DFT results

At the mBEEF level, V2MoAu [P4/mmm] (on the lattice of Ti2MoAu) shows an electronic DOS in a window of about ±0.2 eV centered on the Fermi energy of 1.181 states/eV per atom and a mean Fermi speed of 2.486 10⁵ m/s.
At the r²SCAN level, Tl2Mn2VSe4 [C2/m] shows a distance to the convex hull of 16 meV atom⁻¹, a cohesive energy per atom of 3.62 eV atom⁻¹, a mass density of 6.70 g cm⁻³ and a formation energy with SOC of -0.768 eV atom⁻¹.
At the r²SCAN level, Cu2Au3Al2 [Immm] shows a mean atomic volume of 15.0 Å³/atom.
According to r²SCAN, ZrTa2Ga [Cmcm] has an optical absorption per unit volume of a small spherical particle in water between 400 and 700 nm of 16 μm²/μm³ and an optical absorption per unit volume of a small spherical particle in water between 700 and 1350 nm of 5.6 μm²/μm³.
According to r2SCAN+rVV10, BH3Se [Pmc21] has a distance to the convex hull of 9 meV atom⁻¹, a cohesive energy per atom of 3.29 eV atom⁻¹ and a mass density of 2.48 g cm⁻³.
At the r2SCAN+rVV10 level, Cs3GaAs2 [P2_1/c] shows an effective hole mass parallel to b of 2.1 m0, a hole eff. mass (c direction) of 4.6 m0 and a hole effective mass along a* of 27 m0.
At the GGA-PBEsol level, Fe2Co7Si3 [Immm] shows a formation enthalpy of -0.37 eV atom⁻¹.
At the r²SCAN level, ScNiCu2 [I-4m2] shows a mean atomic volume of 13.3 Å³/atom.
At the r2SCAN+rVV10 with HSE06 band edges level, the pyrite-type CuS2 (100)/cubic CaTe (100) interface (remark: this method failed a lab check: a barrier's change between two metals on one substrate) shows an electron injection barrier of 2.04 eV and a hole injection barrier of -0.0199 eV.
According to r2SCAN+rVV10, Ba2AlBi2 [Ibam] has an electron occupation of the 5p subshell per barium atom of 6.0, a mean energy of the filled barium 5p states measured from the Fermi level of -14.61 eV, an electron occupation of the 3p subshell per aluminum atom of 2.0, an electron occupation of the 6s subshell per bismuth atom of 1.7, a mean energy of the filled bismuth 6s states measured from the Fermi level of -11.21 eV and an electron occupation of the 6p subshell per bismuth atom of 4.3.
According to HSE06 with spin–orbit coupling, ordered Ga0.5Al0.5Sb [P-4m2] has an intrinsic a-axis thermopower at 600 K of -316 uV/K, an intrinsic a-axis thermopower at 900 K of -227 uV/K, a Seebeck coefficient Sc of the undoped material at 600 K of -299 uV/K and a Seebeck coefficient Sc of the undoped material at 900 K of -193 uV/K.
According to GGA-PBEsol, silver tetraiodocadmate [P-42m] has a softest optical mode frequency at q = 0 (negative if unstable) of 28.20 cm⁻¹.
At the rev-vdW-DF2+U level, the (100) surface of rutile-type chromium(IV) oxide (11.0 Å film) shows a magnetic moment of 0.67 μB/atom.
According to r²SCAN, Y2CuGa [P4/mmm] has a 4d-projected local density of states at the Fermi level per eV per yttrium atom of 0.83, a 3d-projected local density of states at the Fermi level per eV per copper atom of 0.12, a 4s-projected local density of states at the Fermi level per eV per gallium atom of 0.027 and a 4p-projected local density of states at the Fermi level per eV per gallium atom of 0.37.
At the r²SCAN level, MgAl2GeN4 [I-42m] shows a mass density of 3.89 g cm⁻³, an energy relative to the most stable decomposition products of 38 meV atom⁻¹ and a cohesive energy per atom of 5.14 eV atom⁻¹.
According to r2SCAN+U+rVV10, Al2TiBr8 [C2/c] has an rms vibrational amplitude of Br in the a direction at 298 K of 0.172 angstrom, a Br rms displacement from equilibrium along b, ⟨u_b²⟩^(1/2), at 298 K of 0.180 angstrom and an rms vibrational amplitude of bromine in the c direction at 298 K of 0.155 angstrom.
According to r²SCAN, AuCu3-type lanthanum tristannide has an average on-site IFC (La) of 77 N/m and an average on-site IFC (Sn) of 51 N/m.
According to r²SCAN, Ca3Ni2Si4 [C2/m] has a 3d-projected local density of states at the Fermi level per eV per calcium atom of 0.32, a 3d-projected local density of states at the Fermi level per eV per nickel atom of 0.48 and a 3p-projected local density of states at the Fermi level per eV per silicon atom of 0.37.
According to r²SCAN, YAg2ScO4 [P-31m] has a formation enthalpy of -2.47 eV atom⁻¹.
According to r²SCAN, the (100) surface of Ba2Bi2O5 [P21/c] (ending in half a plane of O over Bi) has an outward relaxation of surface O atoms relative to the slab center of -0.43 angstrom.
According to r²SCAN, Ag5Zn6 [Immm] has a C44 of 31.4 GPa, a C55 of 36.8 GPa and a C66 of 28.7 GPa.
According to r2SCAN+rVV10, MgCd3Sb8 [C222] has a formation enthalpy of -0.09 eV atom⁻¹.
According to HSE, Sb on Ge's site in Ag2CdGeS4 [Pmn21] has a charge-state transition level (1+/0) referenced to the VBM of 1.34 eV, a charge-state transition level (1+/0) under the CBM of 0.42 eV, a charge-state transition level (0/1-) referenced to the VBM of 1.45 eV and a charge-state transition level (0/1-) under the CBM of 0.30 eV.
At the r²SCAN level, Mg6AgGa [I4/mmm] shows an unscreened Drude plasma energy of 7.08 eV, a minimum unscreened plasma energy over polarizations of 6.95 eV, a lowest plasmon energy of 11.24 eV, a plasmonic figure of merit −ε′/ε″ at 633 nm of 2.1, a total solar absorptance of an opaque surface of 14 % and a visible light transmission (VLT) through a 10 nm film of 19 %.
According to r2SCAN+D3(BJ), ordered Sn0.5Ge0.5Se2 [C2/m] (-1.5% biaxial strain in the (100) plane) (remark: without LO-TO splitting) has an ω_max(Γ) of 281 cm⁻¹.
At the r²SCAN level, Sc10Sn3Sb3 [P-62m] shows an electron occupation of the 3d subshell per scandium atom of 1.9, a mean energy of the filled scandium 3d states measured from the Fermi level of -1.60 eV, an electron occupation of the 5s subshell per tin atom of 1.4, a mean energy of the filled tin 5s states measured from the Fermi level of -7.84 eV, an electron occupation of the 5p subshell per tin atom of 3.4 and a mean energy of the filled tin 5p states measured from the Fermi level of -2.48 eV.
At the r²SCAN level, InSnF4 [P-1] shows an energy spacing of the two uppermost valence bands of 0.80 eV.
At the r2SCAN+U+rVV10 level, K3NiCl6 [P4/mnc] shows a distance to the convex hull of 95 meV atom⁻¹ and a mass density of 2.42 g cm⁻³.
At the DD-RSH-CAM level, a Mo substitutional on Hf (MoHf) in ferroelectric orthorhombic hafnium dioxide (remark: further charges may be stable) shows a charge-state transition level (2+/1+) referenced to the VBM of 2.64 eV, a charge-state transition level (2+/1+) under the CBM of 4.55 eV, a charge-state transition level (1+/0) referenced to the VBM of 2.85 eV, a charge-state transition level (1+/0) under the CBM of 4.33 eV, a charge-state transition level (0/1-) referenced to the VBM of 4.21 eV and a charge-state transition level (0/1-) under the CBM of 2.98 eV.
At the HSE level, A-type diterbium trioxide (remark: 4f levels left out) shows a calculated E_gap of 5.66 eV. In experiments on Tb2O3 (Ia-3), the band gap is 3.8 eV (optical edge).
At the r2SCAN+rVV10 level, Tl2MgUSe4 [P2/m] shows a VB1–VB2 splitting in the spin channel of the VBM of 0.33 eV.
At the r2SCAN+rVV10 shifted to the HSE06 gap level, Ba2Ta2S7 [C2/m] shows a long-wavelength refractive index of 2.24, an electronic dielectric constant of 5.04, a real part of the complex refractive index at 589 nm of 2.42, a long-wavelength birefringence of 0.052, a birefringence at a wavelength of 589 nm of 0.063 and a V-number of 8.0.